First-principles data

hexagonal In2GaAlO6 in P-6m2, V_O^{0} (next to 3 Al), 30-atom host supercell
functional: HSE06@PBE
calculated largest E_g near the Fermi energy: 1.879 eV
calculated HOMO-LUMO energy gap ΔE_HL: 0.636 eV

wurtzite ZnSe
functional: PBEsol
density: 5.345 g/cm^3
average nearest-neighbor distance: 2.441 Å
lattice parameter a: 3.980 Å
lattice parameter c: 6.540 Å
closest interatomic contact involving zinc: 2.441 Å
measured: density = 5.26 g/cm³ (wurtzite, 300 K), a = 3.996, c = 6.53 Å (hexagonal)

La2FeMoO6 in P21/c
functional: r²SCAN
density: 6.87 g/cm^3
energy relative to competing phases: 50 meV per atom
E_coh: 6.33 eV/atom

RbNaZn3O4 in Cm
functional: r²SCAN
E_form: -1.57 eV/atom

orthorhombic Ge2SSe in Pmc21, atomically thin sheet, 1-layer
functional: rVV10
cleavage energy: 0.50 J m⁻²

orthorhombic Ge3Si3N8 in Imm2, biaxially strained by +1% in the (001) plane
functional: HSE06@PBE
calculated direct band gap: 3.229 eV

L10 CoNi, at 10 gigapascals
functional: SevenNet-0 (machine-learned potential)
lowest ω_opt(Γ) (< 0 if imaginary): 207.9 cm^-1

c-BP, uniaxially strained by -0.75% along [111]
functional: PBEsol
volume per atom: 11.5 A^3/atom
measured: unstrained BP (F-43m): volume = 11.68 Å³/atom (diffraction)

HgTi2N2Cl4 in P21/c
functional: r2SCAN+rVV10
total magnetic moment per atom: 0.00 μB/atom

monoclinic TaOsIrSi in C2/m
functional: r²SCAN
volume per atom: 14.7 A^3/atom

orthorhombic Cs2NbVBr6 in Pmma
functional: r2SCAN+U+rVV10
E_form: -1.51 eV/atom

tetragonal EuHI in P4/nmm
functional: r2SCAN+rVV10
maximum local magnetic moment: 6.71 Bohr magnetons
magnetization: 1.11 T
E(lowest non-FM order) − E(FM): 1 meV per magnetic atom

tetragonal SrMgGa3 in I-4m2
functional: r²SCAN
density: 4.84 g/cm^3
energy relative to competing phases: -18 meV per atom
E_coh: 2.87 eV/atom
total DOS at the Fermi energy: 0.26 per eV per atom

tetragonal Fe2PtNi2 in I4mm
functional: PBEsol
calculated band-gap energy: 0.00 eV

orthorhombic SrTc2N4 in Cmm2
functional: r²SCAN
density: 6.41 g/cm^3
energy relative to competing phases: -148 meV per atom
E_coh: 5.37 eV/atom

marcasite-type RuP2 in Pnnm
functional: PET-MAD-S 1.6 (machine-learned potential)
volume per atom: 14.6 A^3/atom
measured: volume = 14.42 Å³/atom (diffraction)

beta′-AgCd
functional: r²SCAN
E_form: -0.07 eV/atom
measured: formation enthalpy = -10.9 kJ/mol (298 K)

ZrVC2 in P4/mmm
functional: PBEsol
volume per atom: 10.8 A^3/atom

tetragonal NaSc4P4 in P4/nmm
functional: a learned potential, Reuss's bound at 300 K, on a structure that the potential relaxed and DFT didn't
Reuss bulk modulus at 300 K from a machine-learning interatomic potential: 53 GPa

monoclinic La2MnNbO6 in P21/c
functional: r2SCAN+U
total magnetic moment per atom: 0.40 μB/atom

Ag3O in P-31m
functional: PBEsol
λ⟨ω²⟩: 105 meV²
electron-phonon-coupling-weighted log-average phonon energy: 16.3 meV

Pb3(AsO4)2 in R-3m
functional: r2SCAN+rVV10
remark: without LO-TO splitting
maximum zone-center phonon frequency (no LO-TO splitting): 842 cm^-1

cubic EuIn in Pm-3m
functional: r²SCAN
density: 7.25 g/cm^3
energy relative to competing phases: 15 meV per atom
E_coh: 2.88 eV/atom
total DOS at the Fermi energy: 0.90 per eV per atom

monoclinic (H3O)UO2(PO4) in P21/c
functional: r2SCAN+rVV10
volume per atom: 12.7 A^3/atom